DD-RSH-CAM gives interstitial Ta in cubic Sc2O3 in Ia-3 a (+1/+2) thermodynamic transition level above the valence band edge of 5.02 eV, a (+1/+2) thermodynamic transition level below the conduction band edge of 2.27 eV, a (0/+1) thermodynamic transition level above the valence band edge of 5.18 eV, a (0/+1) thermodynamic transition level below the conduction band edge of 2.11 eV, a (-1/0) thermodynamic transition level above the valence band edge of 6.16 eV and a (-1/0) thermodynamic transition level below the conduction band edge of 1.12 eV.
r2SCAN+U gives HgZnNiF6 in #163 a principal component of the electric field gradient at the zinc site of 1.42 ×10²¹ V/m², an asymmetry parameter η of the Zn EFG tensor of 0.00, an absolute value of the nuclear quadrupole coupling constant of zinc of 4.18 MHz, a position of the highest-frequency peak in the zinc NQR spectrum of 1.25 MHz and an asymmetry parameter η of the Ni EFG tensor of 0.00.
r²SCAN gives TlTi2(PO4)3 in #167 a V/N of 13.2 Å³/atom.
HSE predicts that Bi3IrS6 in #11 has a theoretical minimum direct band gap of 1.63 eV, a theoretical fundamental gap including spin–orbit effects of 1.12 eV and a theoretical lowest direct bandgap including spin-orbit interaction of 1.20 eV.
r²SCAN predicts that Li4DyTm3S8 in R-3m has an electron effective mass m* of 0.50 m0.
Measurements on Ag2Te (P21/c) find a formation enthalpy of -37.24 kJ/mol. r2SCAN+rVV10 gives β-Ag2Te an enthalpy of formation of -0.08 eV per atom.
r²SCAN gives CoZn2 in Cmcm a bulk modulus B of 134 GPa.
Measurements on Ag5IO6 (R-3c) find a band gap of 1.4 eV (optical). HSE gives Ag5IO6 in #167 a theoretical minimum direct band gap of 1.18 eV, a theoretical fundamental gap including spin–orbit effects of 1.09 eV and a theoretical lowest direct bandgap including spin-orbit interaction of 1.17 eV.
HSE predicts that Li8IrO6 in #148 has a largest sphere-integrated Ir moment magnitude of 0.55 μ_B.
optB88-vdW predicts that BaGaSi in Pmmm has an electronic density of states near the Fermi level (within about 0.2 eV) of 0.496 states/eV per atom.
r2SCAN with HSE06 band edges predicts that Y vacancy in SrY2O4 in Fd-3m (in the growth that favours it most) has an E_form (EF at midgap) of 2.10 eV.
r²SCAN gives SrFe2AsP in I4mm a net spin moment of 0.00 μ_B/atom.
r²SCAN predicts that PdAl3 in #11 has an unscreened Drude plasma energy of 5.44 eV, a lowest unscreened intraband plasma energy over electric-field directions of 4.29 eV, a position of the lowest plasmon resonance of 17.35 eV, a negative of the ratio of the real to the imaginary part of the permittivity at 633 nm of 0.28, a percentage of solar radiation absorbed by an opaque slab of 31 % and a daylight transmission at 10 nm thickness of 15 %.
r2SCAN+rVV10 gives Sr2LaPaS6 in #146 an enthalpy of formation of -2.22 eV per atom.
r²SCAN gives ScPt3Zn2 in #164 an unscreened Drude plasma energy of 5.52 eV, a lowest unscreened intraband plasma energy over electric-field directions of 4.78 eV, a position of the lowest plasmon resonance of 12.57 eV, a negative of the ratio of the real to the imaginary part of the permittivity at 633 nm of 0.76, a percentage of solar radiation absorbed by an opaque slab of 34 % and a daylight transmission at 10 nm thickness of 39 %.
RPA@r2SCAN gives Nb2Ga in #139 an enthalpy of formation of -0.25 eV per atom.